Computed values

| Compound | Space group | System | measured | Functional | Remark | Result |
|---|---|---|---|---|---|---|
| La₃CuO₆ | Cmc2₁, #36 | - | - | DFT (r2SCAN) | - | elastic shear modulus 38.7 GPa; Young's modulus (Y) 105 GPa; ν 0.35; ρ_calc 6.05 g/cc; bulk modulus −V(∂P/∂V) 115 GPa; elastic anisotropy (universal index) 0.52 |
| ZrNb₂C₂ | C2/c, #15 | - | - | DFT (r2SCAN) | - | bulk modulus 209 GPa |
| CsH3P2O6 | P-1 | at 300 K | - | DFT (r2SCAN) | - | median velocity of phonons carrying heat along the worst-conducting direction 0.95 km/s; median relaxation time of heat-carrying phonons along the lowest-κ direction 2.9 ps |
| Pa3Pd2Si4 | C2/m | - | - | DFT (r2SCAN) | - | first-neighbor distance r(Si–Si) 2.33 Å; Pd–Si nearest-neighbor distance 2.39 Å; Pa–Si nearest-neighbor distance 2.97 Å |
| Au₃NbTe₄ | P4̄3m, #215 | - | - | r2SCAN and r2SCAN+rVV10 | - | static dielectric constant ε_0 11 |
| Fe₃Ni₂Pd | Cmmm, #65 | - | - | DFT (r2SCAN) | - | absorptive part ε_2 of the interband dielectric function averaged from 800 to 2500 nm 14 |
| CuTe2 | P-3m1 | - | - | r2SCAN+rVV10 | - | spectral width of the hyperbolic regime 0.00 eV; absorptive part ε_2 of the interband dielectric function averaged from 800 to 2500 nm 51 |
| SrTiF₅ | C2/c, #15 | - | - | PET-OMat-S (machine-learned potential) | - | softest optical mode frequency at q = 0 (negative if unstable) 33.34 cm⁻¹ |
| Co₂PtPd | P4/mmm, #123 | - | - | DFT (r2SCAN) | - | lattice parameter a 2.662 Å; cell parameter along the c axis 14.95 Å; ρ_calc 13.14 g/cc; mean nearest-neighbour (NN) spacing 2.649 Å; shortest interatomic distance d_min 2.646 Å |
| PdPtSn | P2₁/m, #11 | - | - | DFT (r2SCAN) | metallic, and in good metals electrons carry most of the heat | B/G 3.24; longitudinal speed of sound 3.88 km/s; speed of sound (transverse waves) 1.81 km/s; average elastic wave velocity v_m 2.04 km/s; Debye temperature θ_D 234 K; minimum lattice contribution to the thermal conductivity 0.62 W/mK |
| P63/mmc Re(0001) on Pnma YScO3(110) | - | - | - | r2SCAN+rVV10 | - | shortest film–substrate distance 1.97 Å; interface dipole Δ 2.64 eV |
| Hg₃(AsO₄)₂ | P2₁/c, #14 | - | - | r2SCAN + spin-orbit coupling | - | VB spin splitting 0.00 meV; k-linear spin-splitting coefficient of the valence band 0.00 eV Å; spin-orbit-induced spin splitting in the conduction band 0.00 meV; spin-splitting coefficient α_CB 0.00 eV Å |
| PrNi₂Si₂ | I4/mmm, #139 | - | - | DFT (r2SCAN) | - | λ_dip (reflectance) 550 nm; reflectivity at the dip wavelength 33 % |
| Y2Pd4CuP3 | P-4m2 | - | - | DFT (r2SCAN) | - | real permittivity ε′ at 633 nm -1.4; imaginary relative permittivity (2nk) at 633 nm 15 |
| Li₄Tm₃YS₈ | R3̄m, #166 | - | - | r2SCAN shifted to the HSE06 gap | - | n_∞ 2.31; ε_∞ 5.36; optical constant n at 589 nm 2.43; birefringence in the long-wavelength limit 0.092; birefringence (λ = 589 nm) 0.114; Abbe number 16 |
| GdOsRhSi₂ | I4̄m2, #119 | - | - | DFT (r2SCAN) | - | DOS at E_F 0.31 per eV per atom |
| Cs₄Re₆(CN)₄S₉ | P1̄, #2 | (011̄)-oriented surface, top layer N, then N and Cs, from the bulk band edges | - | hybrid DFT (HSE06) | - | surface electron affinity (EA) 2.5 eV |
| YNbO₄ | P2/c, #13 | - | - | DFT (r2SCAN) | - | energy separation ΔE to the next valence band 0.14 eV |
| Bi3SbGeTe7 | P-3m1 | random alloy | - | hybrid DFT (HSE06) | - | computed band gap bowing parameter -0.02 eV |
| Ca4N2S | Cmcm | at 300 K | - | DFT (r2SCAN) | - | a-axis phonon thermal conductivity κ_ph 5.4 W/mK; b-axis lattice thermal conductivity 3.6 W/mK; phonon thermal conductivity parallel to c 3.7 W/mK |
| Na3AlF6 | P21/c | - | volume 11.74 Å³/atom (diffraction) | HSEsol | - | average volume per atom 11 Å^3/atom |
| TaNbCS2 | P3m1 | - | - | r2SCAN+rVV10 | - | ΔH_f -1.1 eV per atom |
| cubic Sc2O3 | Ia-3 | Al on Sc's site next to a vacancy of O | - | hybrid DFT (HSE06) | shallow levels aren't counted | most positive stable net charge 2 e; lowest charge at which the defect is stable -1 e |
| BaZnO₂ | P3₁21, #152 | - | - | TASK | - | computed difference between the minimum direct gap and the fundamental gap with the TASK functional 0.02 eV |